DFT results

With BLYP, we obtain for tetragonal platinum(II) sulfide a unit-cell parameter a of 3.607 Å and a c-axis lattice parameter of 6.209 Å. As measured, it has a = 3.48, c = 6.11 Å (tetragonal, X-ray diffraction).
Calculations on Ga$_4$NPAs$_2$ (space group Amm2) with r²SCAN yield a unit-cell parameter a of 3.775 Å, a cell length b of 7.548 Å and a c-axis lattice parameter of 10.66 Å.
Calculations on iridarsenite (iridium diarsenide) with HSE yield a unit-cell parameter a of 6.054 Å, a cell length b of 6.073 Å, a c-axis lattice parameter of 6.161 Å and a beta of 113.10 °. As measured, it has a = 6.055, b = 6.072, c = 6.159 Å (powder, on the paper's own axes).
Calculations on pyrite-type osmium diselenide with r2SCAN+rVV10 yield a unit-cell parameter a of 5.958 Å. When OsSe2 (Pa-3) is measured, a = 5.945 Å (pyrite type).
Calculations on Ba$_2$Ge$_2$AsP$_3$ (space group C2) (-1.6% uniaxial strain along [001]) with HSE yield a unit-cell parameter a of 10.73 Å, a cell length b of 7.256 Å, a c-axis lattice parameter of 7.157 Å, a ρ of 4.630 g cm⁻³, an average distance from each atom to its closest neighbor of 2.555 Å and a shortest P–neighbor distance in the first coordination shell of 2.312 Å.
Calculations on a bismuth atom occupying a vanadium lattice site in titanium vanadium oxide (TiVO$_4$) (space group Pmc2$_1$) (1 in 4) with HSE yield a unit-cell parameter a of 3.748 Å, a cell length b of 8.464 Å, a c-axis lattice parameter of 6.263 Å, an average nearest-neighbor distance at the 5-coordinate dopant site of 2.230 Å and a relative change in mean atomic volume of 4.131 %.
With r2SCAN0, we obtain for LuN (lutetium nitride) (space group Fm$\bar{3}$m) a unit-cell parameter a of 4.746 Å. When LuN (Fm-3m) is measured, a = 4.753 Å (NaCl type).
Calculations on Hg substituting for Cd (site 3 of 3) in MgCd3Zn4O8 (space group Pm) (1 in 6) with r²SCAN yield a unit-cell parameter a of 5.901 Å, a cell length b of 3.353 Å, a c-axis lattice parameter of 10.85 Å, an average nearest-neighbor distance at the 4-coordinate dopant site of 2.227 Å and a relative change in mean atomic volume of 0.462 %.
Calculations on olivine-type Tm$_2$ZnS$_4$ with AM05 yield a unit-cell parameter a of 13.246 Å, a cell length b of 7.714 Å and a c-axis lattice parameter of 6.208 Å. Measurements on it find a = 13.308, b = 7.769, c = 6.285 Å (diffraction, on the paper's own axes).
With HSE06+D3, we obtain for IF$_5$ (iodine pentafluoride) (space group Cmc2$_1$) (+1% biaxial strain in the (001) plane) a unit-cell parameter a of 6.721 Å, a cell length b of 7.241 Å, a c-axis lattice parameter of 8.496 Å, a ρ of 3.565 g cm⁻³, an average distance from each atom to its closest neighbor of 1.863 Å and a shortest F–neighbor distance in the first coordination shell of 1.817 Å. Measurements on unstrained IF5 (C2/c) find a density of 3.75 g/cm³ (273 K).
With GGA-PBEsol, we obtain for tantalum molybdenum nitride (TaMoN) (space group P4/nmm) a unit-cell parameter a of 3.068 Å, a c-axis lattice parameter of 7.754 Å, a ρ of 13.24 g cm⁻³ and an average distance from each atom to its closest neighbor of 2.170 Å. Experimentally, it has a = 3.081, c = 7.8 Å (diffraction).
Calculations on LaAgHgGa2 (space group F222) with r²SCAN yield a unit-cell parameter a of 6.309 Å, a cell length b of 6.326 Å, a c-axis lattice parameter of 10.88 Å, a ρ of 8.976 g cm⁻³, an average distance from each atom to its closest neighbor of 2.730 Å and an average distance between Hg and its 4 nearest neighbours of 2.689 Å.